Simulation summary

PBEsol+SOC predicts that Pt2CdCu (P4/mmm) has a volume of 14.9 Å³/atom.
r2SCAN+rVV10 gives P-6c2 BaTiSi3O9(11-20) on Ibam SiSe2(100) a work of separation of 0.269 J/m², a shortest distance across of 2.77 Å and an interface dipole of 0.499 eV.
HSE06 + spin-orbit coupling predicts that holes in the valence band of O4 S1 Te1 (Ima2, orthorhombic) has a Seebeck coefficient at 600 K (doping 1e+18 per cm³) of 781 μV/K, a Seebeck coefficient at 600 K (doping 1e+19 per cm³) of 582 μV/K, a Seebeck coefficient at 600 K (doping 1e+20 per cm³) of 384 μV/K and a Seebeck coefficient at 600 K (doping 1e+21 per cm³) of 185 μV/K.
Measurements on Mo1 O4 Sr1 (I41/a) find a shear modulus of 33 GPa, a Young's modulus of 87 GPa, a Poisson's ratio of 0.301 (Hill average from single-crystal elastic constants, ultrasonic pulse), a density of 4.662 g/cm³ (298 K) and a bulk modulus of 73 GPa (from elastic constants compiled in Landolt-Börnstein). r2SCAN meta-GGA predicts that Mo1 O4 Sr1 (Cmcm, orthorhombic) has a shear modulus of 19.1 GPa, a Young's modulus of 50.6 GPa, a Poisson ratio of 0.33, a density of 4.14 g/cm³, a hydrostatic bulk modulus of 48.3 GPa and a universal anisotropy index of 6.4.
PET-MAD-S 1.6 (machine-learned potential) gives Pd6SeS (C2/m) (2 + 2 superlattice) a volume of 16.2 Å³/atom.
PBEsol+DMFT predicts that Au3 Mo1 Te4 (P-43m, cubic) (cell parameters taken from MoCu3Te4) has a largest lasting moment of a d shell in the paramagnet of 0.753 μB, a largest instantaneous moment of a d shell of 1.999 μB and a mass enhancement of the quasiparticles of 1.391.
r2SCAN meta-GGA gives Ag3 Mg2 O6 Sb1 (P3112, trigonal) a mean Bader charge (Ag) of 0.52 e, a mean Bader charge (Mg) of 1.76 e, a mean Bader charge (Sb) of 3.02 e and a mean Bader charge (O) of -1.35 e.
r2SCAN meta-GGA predicts that Al2 Hf1 Pt1 (Cmcm, orthorhombic) has a permittivity at 633 nm (ε1) of -0.08 and a permittivity at 633 nm (ε2) of 24.